GaCrO3 (space group C2/c)
functional: r²SCAN+U
vibrational entropy S_vib at T = 50 K: 2.5 J/(mol K)
vibrational entropy S_vib at T = 100 K: 14.0 J/(mol K)
vibrational entropy S_vib at T = 200 K: 46.0 J/(mol K)
vibrational entropy S_vib at T = 298 K: 77.0 J/(mol K)
vibrational entropy S_vib at T = 600 K: 149.0 J/(mol K)
vibrational entropy S_vib at T = 1000 K: 209.0 J/(mol K)

CaPd4Bi2 (space group P42/mnm)
functional: r2SCAN
distance to the convex hull: 45 meV atom⁻¹
cohesive energy (E_coh): 3.74 eV/atom
DOS(E_F): 0.39 per eV per atom
Sommerfeld parameter γ from the bare DOS at E_F: 6.37 mJ/(mol K²)
ρ_calc: 10.1 g/cm³
formation energy with SOC: -0.412 eV/atom

BaPd2InGe (space group P4/nmm)
functional: r2SCAN
distance to the convex hull: 24 meV atom⁻¹
cohesive energy (E_coh): 4.00 eV/atom
DOS(E_F): 0.62 per eV per atom
Sommerfeld parameter γ from the bare DOS at E_F: 7.30 mJ/(mol K²)
ρ_calc: 7.90 g/cm³

NaTi3S6 (space group R-3)
functional: r2SCAN
distance to the convex hull: 0.0 meV atom⁻¹
cohesive energy (E_coh): 4.87 eV/atom
DOS(E_F): 0.45 per eV per atom
Sommerfeld parameter γ from the bare DOS at E_F: 10.6 mJ/(mol K²)
ρ_calc: 2.77 g/cm³

BaGa(BO3)F2 (space group P63/m)
functional: r2SCAN
C_V,m at 50 K: 31.2 J/(mol K)
C_V,m at 100 K: 70.4 J/(mol K)
C_V,m at 200 K: 118.4 J/(mol K)
C_V,m at 298 K: 144.0 J/(mol K)
C_V,m at 600 K: 177.6 J/(mol K)
C_V,m at 1000 K: 190.4 J/(mol K)

Co2ZrSi2 (space group I4/mmm), uniaxial strain ε = -3% along [100]
functional: PBEsol+DMFT
electronic specific-heat coefficient γ: 6.470 mJ/(mol K²)

HfTiSe2Te2 (space group P3m1), biaxially strained by +2% in the (0001) plane
functional: PBEsol+DMFT
electronic specific-heat coefficient γ: 2.784 mJ/(mol K²)

Pd6Au5Ga (space group Immm)
functional: r2SCAN
distance to the convex hull: 0.0 meV atom⁻¹
cohesive energy (E_coh): 3.96 eV/atom
DOS(E_F): 0.26 per eV per atom
Sommerfeld parameter γ from the bare DOS at E_F: 7.3 mJ/(mol K²)
ρ_calc: 14.67 g/cm³
formation energy with SOC: -0.247 eV/atom

Ac5Zr2O12 (space group C2/m)
functional: r2SCAN
distance to the convex hull: 50 meV atom⁻¹
cohesive energy (E_coh): 6.89 eV/atom
DOS(E_F): 0.42 per eV per atom
Sommerfeld parameter γ from the bare DOS at E_F: 18.8 mJ/(mol K²)
ρ_calc: 7.56 g/cm³
formation energy with SOC: -3.570 eV/atom

alpha-MnSO4
functional: r²SCAN+U
C_V,m at 50 K: 18.6 J/(mol K)
C_V,m at 100 K: 46.8 J/(mol K)
C_V,m at 200 K: 79.2 J/(mol K)
C_V,m at 298 K: 99.0 J/(mol K)
C_V,m at 600 K: 129.0 J/(mol K)
C_V,m at 1000 K: 141.0 J/(mol K)
measured: heat capacity = 100.5 J/(mol K) (298.15 K, evaluated compilation)

YPt2Zn (space group Pnma)
functional: r2SCAN
distance to the convex hull: 60 meV atom⁻¹
cohesive energy (E_coh): 5.23 eV/atom
DOS(E_F): 0.46 per eV per atom
Sommerfeld parameter γ from the bare DOS at E_F: 4.36 mJ/(mol K²)
ρ_calc: 12.58 g/cm³
formation energy with SOC: -0.962 eV/atom

KLi3B4O8 (space group R-3)
functional: r2SCAN
C_V,m at 50 K: 24 J/(mol K)
C_V,m at 100 K: 75 J/(mol K)
C_V,m at 200 K: 166 J/(mol K)
C_V,m at 298 K: 232 J/(mol K)
C_V,m at 600 K: 330 J/(mol K)
C_V,m at 1000 K: 370 J/(mol K)

YSc2MgIn4 (space group R-3m)
functional: r2SCAN
distance to the convex hull: 108 meV atom⁻¹
cohesive energy (E_coh): 3.36 eV/atom
DOS(E_F): 0.56 per eV per atom
Sommerfeld parameter γ from the bare DOS at E_F: 10.64 mJ/(mol K²)
ρ_calc: 5.84 g/cm³

beta′-AgZn
functional: r2SCAN
C_V,m at 50 K: 23.8 J/(mol K)
C_V,m at 100 K: 39.6 J/(mol K)
C_V,m at 200 K: 47.0 J/(mol K)
C_V,m at 298 K: 48.6 J/(mol K)
C_V,m at 600 K: 49.6 J/(mol K)
C_V,m at 1000 K: 49.8 J/(mol K)

NiSb2
functional: r2SCAN
volume change relative to the constituent elements: -13.99 %
enthalpy of formation from the elements: -56.43 kJ/mol
formation energy relative to competing phases: -6.54 kJ/mol
modulus of elasticity in tension: 124.000 GPa
modulus of hydrostatic compression: 95.6 GPa
elastic shear modulus: 48.3 GPa

Sc3C2 (space group R-3m)
functional: r²SCAN+rVV10
distance to the convex hull: 52 meV atom⁻¹
cohesive energy (E_coh): 6.21 eV/atom
DOS(E_F): 0.26 per eV per atom
Sommerfeld parameter γ from the bare DOS at E_F: 3.10 mJ/(mol K²)
ρ_calc: 3.17 g/cm³

TiPd5Cu2 (space group I4/mmm)
functional: r2SCAN
distance to the convex hull: 0.0 meV atom⁻¹
cohesive energy (E_coh): 4.52 eV/atom
DOS(E_F): 0.28 per eV per atom
Sommerfeld parameter γ from the bare DOS at E_F: 5.28 mJ/(mol K²)
ρ_calc: 10.47 g/cm³

YScGe (space group I4/mmm)
functional: r2SCAN
distance to the convex hull: 0.0 meV atom⁻¹
cohesive energy (E_coh): 4.86 eV/atom
DOS(E_F): 0.53 per eV per atom
Sommerfeld parameter γ from the bare DOS at E_F: 3.78 mJ/(mol K²)
ρ_calc: 4.91 g/cm³

Ba2RhIn (space group Amm2)
functional: r2SCAN
distance to the convex hull: 60 meV atom⁻¹
cohesive energy (E_coh): 3.35 eV/atom
DOS(E_F): 0.49 per eV per atom
Sommerfeld parameter γ from the bare DOS at E_F: 4.64 mJ/(mol K²)
ρ_calc: 5.63 g/cm³

ScUS3 (space group Cmcm)
functional: r2SCAN
C_V,m at 50 K: 27.5 J/(mol K)
C_V,m at 100 K: 66.5 J/(mol K)
C_V,m at 200 K: 103.0 J/(mol K)
C_V,m at 298 K: 114.0 J/(mol K)
C_V,m at 600 K: 122.0 J/(mol K)
C_V,m at 1000 K: 123.5 J/(mol K)

Ti5Ir (space group Cmmm)
functional: PBEsol+DMFT
electronic specific-heat coefficient γ: 26.400 mJ/(mol K²)

Si2S3O (space group C2)
functional: PBEsol
average linear thermal expansion coefficient at room temperature: 9.531 10⁻⁶/K
mean Gruneisen parameter ⟨γ⟩ (300 K): 0.490
C_p at room temperature: 115.68 J/(mol K)
entropy at 298.15 K: 127.74 J/(mol K)

BiAlO3 (space group P212121)
functional: r²SCAN, harmonic, at constant volume
isochoric heat capacity at 298 K from r2SCAN harmonic lattice dynamics: 92.5 J/(mol K)

Na4SnSe4 (space group P-421c)
functional: r²SCAN+rVV10
C_V,m at 50 K: 86.4 J/(mol K)
C_V,m at 100 K: 161.1 J/(mol K)
C_V,m at 200 K: 205.2 J/(mol K)
C_V,m at 298 K: 215.1 J/(mol K)
C_V,m at 600 K: 222.3 J/(mol K)
C_V,m at 1000 K: 223.2 J/(mol K)